Computed values

[r2SCAN] La2Ni3Ir (R-3m): electrons per atom (filled shells, Ir 5d) = 8.0, band centre from the Fermi level (filled shells, Ir 5d) = -2.88 eV
[HSE06] Ca2Ge (Pnma): theoretical band gap = 0.74 eV
[r2SCAN] Ca3Bi2O7 (Cmc21): states at the Fermi level = 0.21 per eV per atom
[r2SCAN] SrPt2Cd4 (P42/mnm) (remark: doubtful: the k-mesh, or the interpolation on it, may be too coarse): lattice constant a = 8.326 Å, lattice constant c = 4.439 Å [observed: a = 8.235, c = 4.482 Å (293 K, diffraction)]
[vdW-DF] CuO (P42/mmc): theoretical band gap = 0.00 eV
[r²SCAN with HSE06 band edges] MgGe2O5 (P-1), magnesium-site vacancy: unpaired electrons (charge -1) = 1, unpaired electrons (charge -2) = 0.00
[r2SCAN] Nb7Zn6 (R-3m): formation energy = -0.13 eV per atom
[r2SCAN] Sr6Sn2Ge (P-62m): mean Bader basin volume (Sr) = 24.3 Å³, mean Bader basin volume (Sn) = 64.2 Å³, mean Bader basin volume (Ge) = 57.8 Å³
[r²SCAN+SOC] Cu3AsS4 (P-43m), tungsten substituting for arsenic, 1 in every 4 substituted: substitution energy = -1.22 eV
[r2SCAN] Dy2Cu12Ga5 (R-3m): interband ε2 (3 eV) = 11, interband ε2 (5 eV) = 6.9
[r2SCAN] PbFCl-type NdSF, for T = 600 K: median free path (heat carriers) = 12 nm, median speed (heat carriers) = 2.8 km/s, median lifetime (heat carriers) = 4.0 ps
[r2SCAN] Ce3CBi (Pm-3m): wavelength (dip in reflectance) = 600 nm, reflectance (dip in reflectance) = 33 %
[r2SCAN] K2SrCeO4 (P2/m): mean electron effective mass = 34.00 electron masses
[r²SCAN+D4] MgZn4Se5 (I-4m2): volume = 23.2 Å³ per atom
[r2SCAN] BaMg2Au2Ga2 (R-3m): field gradient Vzz (Ba) = -6.33 ×10²¹ V/m², field gradient's asymmetry (Ba) = 0.00, quadrupole coupling size (Ba) = 36.1 MHz, highest NQR line (Ba) = 18.1 MHz, field gradient Vzz (Mg) = 0.32 ×10²¹ V/m², field gradient's asymmetry (Mg) = 0.00
[r²SCAN+SOC] K2BeSe2 (Ibam): r2SCAN gap with the coupling = 3.39 eV
[HSE06] CaMnSiS4 (I222): frequency of the strongest Raman line in HSE06 = 391 cm⁻¹, scattering efficiency of the strongest Raman line above 50 cm⁻¹ in HSE06 = 426.6 10⁻⁹ per cm and steradian, scattering efficiency of all the Raman lines above 50 cm⁻¹, longitudinal ones aside, in HSE06 = 760.7 10⁻⁹ per cm and steradian, share of the strongest Raman line in the spectrum's area, in HSE06 = 56 %, highest vibration at Γ, without the longitudinal shift, in HSE06 = 531 cm⁻¹
[r2SCAN] NbAsO4 (P21): mean electron effective mass = 1.60 electron masses
[r²SCAN+rVV10] Ba4O3 (R-3m): interband ε2 (3 eV) = 1.0, interband ε2 (5 eV) = 3.0
[r2SCAN] Ca2CuUS5 (Cmc21): mean electron effective mass = 13.00 electron masses
[PET-OMat-S (machine-learned potential)] NaMgPO4 (I-4), at p = 20 GPa: lowest optical phonon at the zone centre (negative if imaginary) = 144.8 cm⁻¹
[r2SCAN] a-Co89B11 (at.%) (remark: a learned potential made the glass; some cells are partly ordered; this method failed its lab check): vibrational thermal conductivity at 300 K = 1.1 W/(m K)
[PBEsol] AgCuAl6 (Fm-3m) (remark: doubtful): density of states within about 0.2 eV of the Fermi level = 0.411 states/eV per atom
[r2SCAN] Ca4SiN4 (P-1): elastic constant (C44) = 61.4 GPa, elastic constant (C55) = 52.7 GPa, elastic constant (C66) = 55.2 GPa, elastic constant (C14) = -8.2 GPa, elastic constant (C15) = 22.4 GPa, elastic constant (C16) = -27.9 GPa